First-principles data

| compound | symmetry | system | method | result | experiment |
|---|---|---|---|---|---|
| NiMg₆O₈ | Fm3̄m | substitutional Li on the Mg site | the study of a defect (r2SCAN, against HSE06's band edges, with one trapped carrier's self-interaction removed) | defect formation energy at mid-gap under the most favorable growth conditions 1.36 eV | - |
| Pd2Au2Zn3 | C2/m | - | r2SCAN | density of states at the Fermi energy 0.23 per eV per atom | - |
| silver monofluorophosphate (Ag₂PO₃F) | C2/c | electrons as charge carriers | r2SCAN with spin–orbit coupling | thermopower S with 1e+18 carriers/cm³ at 300 K -399 uV/K; thermopower S with 1e+19 carriers/cm³ at 300 K -209 uV/K; thermopower S with 1e+20 carriers/cm³ at 300 K -67 uV/K | - |
| corundum-type gallium oxide | - | - | PBEsol | frequency of the lowest Γ-point optical mode (negative values denote imaginary frequencies) 152.2 cm^-1; relative permittivity ε_r (electronic contribution, averaged over directions) 4.439; long-wavelength refractive index n_∞ averaged over polarisation directions 2.107; signed birefringence (n_ε − n_ω) -0.032 | electronic permittivity = 3.69 (α, corundum); Ga2O3 (R-3c): refractive index = 2.01 (film, 269 nm, at 633 nm, spectroscopic ellipsometry) |
| hexagonal Ge2Sb2Te5 | P-3m1 | - | HSE06 with spin–orbit coupling | intrinsic Seebeck coefficient at 300 K 127 uV/K | - |
| Sc5Sn2Sb2 | Cmce | - | r2SCAN | net magnetization 0.065 T; spin polarization P at the Fermi energy 68 % | - |
| AlMgSr | Pnma | - | r2SCAN | orbital-resolved DOS at E_F for Sr 4d (eV⁻¹ per Sr atom) 0.73; orbital-resolved DOS at E_F for Al 3p (eV⁻¹ per Al atom) 1.30 | - |
| Be₂Cu₃O₅ | P4₂/mmc | - | HSE06 | formation energy per atom -1.5 eV atom⁻¹ | - |
| Ti₂ReS₂Se₄ | P3m1 | - | SOGGA | density of states within about 0.2 eV of the Fermi energy 0.406 states/eV per atom | - |
| Cu₂TlRbCl₄ | I222 | - | r2SCAN shifted to the HSE06 gap with spin–orbit coupling | refractive index n_a at 589 nm 1.96; n_b(589 nm) 1.94; RI at 589 nm (along c) 1.96 | - |
| Zr2MgIn | Pmmm | - | HSE06 | bulk modulus B 87 GPa | - |
| ZnAl2Te3Se | P1 | electrons | HSE06 with spin–orbit coupling | thermopower S with 1e+18 carriers/cm³ at 600 K -459 uV/K; thermopower S with 1e+19 carriers/cm³ at 600 K -272 uV/K; thermopower S with 1e+20 carriers/cm³ at 600 K -136 uV/K; thermopower S with 1e+21 carriers/cm³ at 600 K -73 uV/K | - |
| La6Ru2N | P21/c | - | r2SCAN | atomic volume 27 A^3/atom | - |
| In₄Cd₄Sr₃Ba | Pm | - | HSE06 | calculated bandgap 0.0 eV | - |
| Zn₂AgZr | P4/mmm | neutral Zr-on-Ag antisite defect, 32-atom cell, from the pure elements | r2SCAN | formation energy E_f 0.1 eV | - |
| Sn₄Cu₄Er₃ | Immm | - | r2SCAN | per-atom electron population of the occupied Sn(5p) states 3.2; barycentre of the filled part of the Sn 5p band referenced to the Fermi energy -2.89 eV | - |
| Ir₄WMg₃ | P4/mmm | - | r2SCAN | ρ × λ (worst axis) 44.5 ×10⁻¹⁶ Ω m² | - |
| Ga₂Ag₂TeSe₃ | C2 | at 300 K | r2SCAN+rVV10 | 50% thermal conductivity accumulation frequency 37 cm^-1; 90% thermal conductivity accumulation frequency 97 cm^-1 | - |
| pyrochlore lanthanum stannate | - | - | r2SCAN | optical dielectric constant 4.19; lattice contribution to the static dielectric constant 12.5; optical index n 2.05; birefringence δ 0.000; normal-incidence reflectivity from ε_∞ 0.118; electronic polarizability α_e 19.0 Å³ per formula unit | - |
| AlCu₄Ca | Cmmm | - | r2SCAN | λ 0.34; partial λ of the lowest three phonon branches relative to λ_tot 28 %; critical temperature for superconductivity 0.00 K; anisotropic superconducting transition temperature 0.00 K; phonon-enhanced Sommerfeld coefficient 8.7 mJ/(K² mol of formula units); total density of states at E_F (spin up + spin down) 0.46 per eV per atom | - |
| PdMg₆O₈ | Fm3̄m | - | r2SCAN | average phonon frequency of the Mg atoms 335 cm^-1; average phonon frequency of the Pd atoms 286 cm^-1; average phonon frequency of the O atoms 461 cm^-1 | - |
| PaCa₂K₃Te₆ | C2/m | - | HSE06 | calculated bandgap 2.3 eV | - |
| Sr₆ScCrB₆O₁₈ | R3̄ | - | r2SCAN+U | electron eff. mass (ab plane) 7.2 m_e; c-axis electron effective mass 10 m_e | - |
| Hf6Co4Cu5Au | Amm2 | - | r2SCAN | lattice constant a 6.351 Å; b 11.66 Å; c 6.691 Å; density ρ 12.21 g/cc; ⟨d_NN⟩ 2.562 Å; shortest bond length from Cu to its first coordination sphere 2.576 Å | - |
| RuAlSrO₆ | P312 | - | r2SCAN | AFM–PM transition temperature T_N 33 K; molecular-field ordering temperature 46 K; T_CW 4.2 K; magnon energy bandwidth 30 meV; maximum spin wave speed c_max 8.8 km/s; minimum spin-wave velocity 6.0 km/s | - |
| Sc₄Se₃Te₃ | R3̄m | +0.75% biaxial strain in the (0001) plane | HSE06+D3 | calculated bandgap 1.2 eV | - |
| OsCo₁₀B₃ | Fm3̄m | - | r2SCAN | density ρ 9.71 g/cc; atomisation energy per atom 5.32 eV atom⁻¹; DOS(E_F) 0.57 per eV per atom | - |
| VAlCl₆ | C2/c | - | r2SCAN+U+rVV10 | AFM–PM transition temperature T_N 1.5 K; molecular-field ordering temperature 3.3 K; T_CW -3.7 K | - |
| SnAu₃Mg₅ | P6₃/mcm | - | r2SCAN | unscreened plasma energy of the conduction electrons 5.19 eV; smallest principal value of unscreened ħω_p 4.99 eV; lowest plasmon frequency 11.02 eV; plasmonic FOM (−Re ε/Im ε) at 633 nm 1.7; solar absorptance α_s (opaque) 18 %; light transmittance τ_v of a 10 nm layer 24 % | - |
| bismuth diselenide (BiSe₂) | C2/m | at 600 K | r2SCAN+rVV10 | lattice thermal conductivity κ_L 0.97 W m⁻¹ K⁻¹; κ_lat without phonon-isotope scattering 0.97 W m⁻¹ K⁻¹; lattice contribution to the thermal conductivity with 100 nm grains 0.81 W m⁻¹ K⁻¹; lattice contribution to the thermal diffusivity 0.69 mm²/s; heat capacity at constant volume (C_v) 1.40 MJ/(m³ K); heat-capacity-weighted relative anharmonic linewidth (% of phonon frequency) 7.1 | - |
| Al₄PdRuY₂ | Amm2 | - | r2SCAN | per-atom electron population of the occupied Y(4d) states 2.0; barycentre of the filled part of the Y 4d band referenced to the Fermi energy -2.32 eV; per-atom electron population of the occupied Ru(4d) states 7.7; barycentre of the filled part of the Ru 4d band referenced to the Fermi energy -2.12 eV; per-atom electron population of the occupied Pd(4d) states 9.3; barycentre of the filled part of the Pd 4d band referenced to the Fermi energy -4.06 eV | - |
| tetragonal BaTiO₃ (100) on top of cubic BaSnO₃ (100) | - | - | r2SCAN+rVV10 with HSE06 band edges | valence band discontinuity ΔE_v (positive if higher in BaTiO₃) 0.325 eV; conduction band discontinuity ΔE_c (positive if higher in BaTiO₃) 1.02 eV | - |